r²SCAN predicts that NbAuZn [P4/nmm, No. 129] has an elastic shear modulus of 41.1 GPa, a modulus of elasticity in tension of 113 GPa, a Poisson's ratio ν of 0.37, a density ρ of 12 g/cm³, a bulk modulus B of 150 GPa and a universal anisotropy index A^U of 0.97. r2SCAN+U predicts that Gd$_{2}$Mo$_{2}$O$_{7}$ [I4$_{1}$/a, No. 88] has an elastic shear modulus of 89.5 GPa, a modulus of elasticity in tension of 233 GPa, a Poisson's ratio ν of 0.30, a density ρ of 7.35 g/cm³, a bulk modulus B of 194 GPa and a universal anisotropy index A^U of 0.01. As measured, Gd2Mo2O7 (Fd-3m) has a bulk modulus of 151.8 GPa (powder, 295 K, synchrotron XRD in a diamond anvil cell). r2SCAN+U gives MnRhTaO$_{6}$ [P4$_{2}$nm, No. 102] an elastic shear modulus of 102 GPa, a modulus of elasticity in tension of 270 GPa, a Poisson's ratio ν of 0.32, a density ρ of 7.62 g/cm³, a bulk modulus B of 245 GPa and a universal anisotropy index A^U of 2.4. r²SCAN predicts that TiCoSi [P$\bar{6}$2m, No. 189] has an elastic shear modulus of 100 GPa, a modulus of elasticity in tension of 254 GPa, a Poisson's ratio ν of 0.27, a density ρ of 5.81 g/cm³, a bulk modulus B of 181 GPa and a universal anisotropy index A^U of 0.89. r²SCAN predicts that Zr$_{2}$FeN [P2$_{1}$/m, No. 11] has an elastic shear modulus of 48 GPa and a modulus of elasticity in tension of 130 GPa. r²SCAN predicts that ScZr5Be2B10 [C2/m] has an elastic shear modulus of 208 GPa and a modulus of elasticity in tension of 470 GPa. r2SCAN+rVV10 predicts that Y$_{2}$Te [I4/mmm, No. 139] has an elastic shear modulus of 36 GPa and a modulus of elasticity in tension of 92 GPa. r²SCAN gives YSc$_{3}$Mg$_{2}$ [P4/mmm, No. 123] an elastic shear modulus of 27.6 GPa, a modulus of elasticity in tension of 69.6 GPa, a Poisson's ratio ν of 0.26, a density ρ of 2.98 g/cm³, a bulk modulus B of 48.7 GPa and a universal anisotropy index A^U of 3.8. r²SCAN gives Cd$_{2}$ZnS$_{3}$ [Imm2, No. 44] an elastic shear modulus of 21.7 GPa, a modulus of elasticity in tension of 58.6 GPa, a Poisson's ratio ν of 0.35, a density ρ of 4.59 g/cm³, a bulk modulus B of 65.5 GPa and a universal anisotropy index A^U of 1.2. r²SCAN gives CaLaRhAu [Amm2] an elastic shear modulus of 25.3 GPa, a modulus of elasticity in tension of 67.4 GPa, a Poisson's ratio ν of 0.33, a density ρ of 8.13 g/cm³, a bulk modulus B of 66.8 GPa and a universal anisotropy index A^U of 0.19. r²SCAN gives KCdAs [P4/nmm, No. 129] an elastic shear modulus of 17 GPa and a modulus of elasticity in tension of 44 GPa. r2SCAN+rVV10 gives C4H9N9O5 [P-1] an elastic shear modulus of 11.9 GPa, a modulus of elasticity in tension of 30.8 GPa, a Poisson's ratio ν of 0.30, a density ρ of 1.86 g/cm³, a bulk modulus B of 19.4 GPa and a universal anisotropy index A^U of 4.6. r²SCAN gives Hf$_{2}$ON$_{2}$ [P1, No. 1] an elastic shear modulus of 108 GPa, a modulus of elasticity in tension of 280 GPa, a Poisson's ratio ν of 0.29, a density ρ of 10.5 g/cm³, a bulk modulus B of 224 GPa and a universal anisotropy index A^U of 0.02. r2SCAN+rVV10 gives AgSbSe [P$\bar{1}$, No. 2] an elastic shear modulus of 11 GPa and a modulus of elasticity in tension of 29 GPa. r²SCAN predicts that W$_{2}$OsN [P6$_{3}$/mmc, No. 194] has an elastic shear modulus of 229 GPa and a modulus of elasticity in tension of 575 GPa. r2SCAN+U gives SrFeAlO$_{4}$ [I$\bar{4}$, No. 82] an elastic shear modulus of 24.3 GPa, a modulus of elasticity in tension of 63.8 GPa, a Poisson's ratio ν of 0.31, a density ρ of 3.72 g/cm³, a bulk modulus B of 43.7 GPa and a universal anisotropy index A^U of 2.1. r²SCAN predicts that MnFe$_{4}$Ga [P$\bar{1}$, No. 2] has an elastic shear modulus of 67 GPa and a modulus of elasticity in tension of 172 GPa. r2SCAN+rVV10 gives InTe2 [C2/m] an elastic shear modulus of 12.2 GPa, a modulus of elasticity in tension of 32.0 GPa, a Poisson's ratio ν of 0.30, a density ρ of 6.29 g/cm³, a bulk modulus B of 25.0 GPa and a universal anisotropy index A^U of 1.3. r²SCAN predicts that VCoB3 [Cmcm] has an elastic shear modulus of 223 GPa, a modulus of elasticity in tension of 539 GPa, a Poisson's ratio ν of 0.21, a density ρ of 6.14 g/cm³, a bulk modulus B of 305 GPa and a universal anisotropy index A^U of 0.07. r²SCAN predicts that zirconium oxide (ZrO$_{2}$) [P$\bar{6}$2m, No. 189] has an elastic shear modulus of 109 GPa and a modulus of elasticity in tension of 288 GPa. Measurements on ZrO2 (baddeleyite, P21/c) find a shear modulus of 97 GPa. Measurements on ZrO2 (phase not stated) find a Young's modulus of 190 GPa (298 K). r²SCAN gives Fe$_{3}$Ga$_{3}$Ge$_{2}$ [P$\bar{1}$, No. 2] an elastic shear modulus of 46 GPa and a modulus of elasticity in tension of 119 GPa. r²SCAN predicts that BaNiPtAl$_{5}$ [Imm2, No. 44] has an elastic shear modulus of 54.1 GPa, a modulus of elasticity in tension of 131 GPa, a Poisson's ratio ν of 0.21, a density ρ of 5.69 g/cm³, a bulk modulus B of 72.3 GPa and a universal anisotropy index A^U of 0.35. r²SCAN predicts that CaZn [Pnma] has an elastic shear modulus of 12.9 GPa, a modulus of elasticity in tension of 34.4 GPa, a Poisson's ratio ν of 0.33, a density ρ of 3.33 g/cm³, a bulk modulus B of 32.6 GPa and a universal anisotropy index A^U of 2.3. Experiment gives CaZn (CrB type, Cmcm) a density of 3.23 g/cm³ (X-ray density, X-ray diffraction). r²SCAN gives Sr$_{2}$Ir$_{3}$CuGa$_{4}$ [P$\bar{4}$m2, No. 115] an elastic shear modulus of 28.5 GPa, a modulus of elasticity in tension of 78.9 GPa, a Poisson's ratio ν of 0.38, a density ρ of 9.58 g/cm³, a bulk modulus B of 110 GPa and a universal anisotropy index A^U of 0.94. r2SCAN+rVV10 predicts that NaAlBiSb$_{3}$ [Pnma, No. 62] has an elastic shear modulus of 15 GPa and a modulus of elasticity in tension of 38 GPa. r2SCAN+rVV10 predicts that chalcopyrite TlCuS$_{2}$ has an elastic shear modulus of 23 GPa and a modulus of elasticity in tension of 61 GPa. r2SCAN+rVV10 predicts that MgGe2Te3 [Immm] has an elastic shear modulus of 37.2 GPa, a modulus of elasticity in tension of 90.8 GPa, a Poisson's ratio ν of 0.22, a density ρ of 5.82 g/cm³, a bulk modulus B of 53.9 GPa and a universal anisotropy index A^U of 0.95. r2SCAN+U gives CrTiO4(SO4) [P3] an elastic shear modulus of 22 GPa and a modulus of elasticity in tension of 50 GPa. r²SCAN gives Ta4WSi3 [I4/mcm] an elastic shear modulus of 131 GPa and a modulus of elasticity in tension of 332 GPa. r²SCAN gives Mn8Ga4CN3 [P-3m1] an elastic shear modulus of 70.6 GPa, a modulus of elasticity in tension of 169 GPa, a Poisson's ratio ν of 0.20, a density ρ of 6.80 g/cm³, a bulk modulus B of 93.1 GPa and a universal anisotropy index A^U of 0.16. r²SCAN gives BaZnGeSe4 [Ama2] an elastic shear modulus of 16 GPa and a modulus of elasticity in tension of 41 GPa. r²SCAN predicts that MnPt$_{12}$Sn$_{3}$ [P4/mmm, No. 123] has an elastic shear modulus of 71.1 GPa, a modulus of elasticity in tension of 193 GPa, a Poisson's ratio ν of 0.36, a density ρ of 17.9 g/cm³, a bulk modulus B of 222 GPa and a universal anisotropy index A^U of 0.14.